PBE predicts that KYS2 in R-3m, No. 166 has a DOS effective mass md* for holes of 1.80 m₀ and a separation ΔE between the top valence band and the next lower band at the hole band edge of 0.00 eV.
r2SCAN+rVV10 predicts that Ba2As3P4Br in P21/m, No. 11 has a ρ_calc of 4.31 g cm⁻³, a decomposition energy ΔEd (compound minus competing phases) of 20 meV per atom and a cohesive energy (E_coh) of 3.82 eV atom⁻¹.
Experiment gives SrMoO4 (I41/a) a formation enthalpy of -1561.1 kJ/mol, or -2.6966 eV/atom (298 K). LDA predicts that scheelite-type strontium molybdate in I41/a, No. 88 has an E_form of -2.92 eV atom⁻¹.
Measurements on unstrained C (diamond, Fd-3m) find a band gap of 5.5 eV (bulk). GW (G0W0 from PBE) gives diamond (carbon) (-1.6% isotropic strain within the (001) plane) a calculated energy band gap of 5.28 eV.
Measurements on VB2 (P6/mmm) find a volume of 7.93 Å³/atom (295 K, diffraction). optB86b-vdW predicts that AlB2-type VB2 in P6/mmm has a volume of 7.8 A^3/atom.
r2SCAN+U+rVV10 predicts that Co3Te2O10 in C2/m, No. 12 has a largest local moment of 2.57 μB, a μ0M of 0.00 T and a FM stabilisation energy against the most favourable competing order of -5.7 meV per magnetic atom.
Experiment gives unstrained GeTe (Fm-3m) a volume of 27.27 Å³/atom (diffraction). RPBE predicts that alpha-germanium monotelluride in R3m, No. 160 (+3% isotropic strain within the (11-20) plane) has a volume of 30.8 A^3/atom.
r2SCAN predicts that LaLuS3 in Pnma, No. 62 has a magnetic moment per atom of 0.00 μB per atom.
r2SCAN gives La2MnNi9 in Cmmm, No. 65 a ρ_calc of 8.30 g cm⁻³, a cohesive energy (E_coh) of 4.66 eV atom⁻¹ and a DOS(EF) of 0.644 per eV per atom.
r2SCAN gives Ti2Cu2Sn in P4/mbm, No. 127 a ρ_calc of 7.29 g cm⁻³, a decomposition energy ΔEd (compound minus competing phases) of 91 meV per atom, a cohesive energy (E_coh) of 4.25 eV atom⁻¹ and a DOS(EF) of 0.77 per eV per atom.
r2SCAN predicts that BaMg2Sb2 in P-3m1 has an E_form of -0.97 eV atom⁻¹.
rev-vdW-DF2 predicts that a 2D sheet of beta-zirconium nitride chloride (1-layer-thick film) has a cleavage energy Ecl of 0.23 J m-2.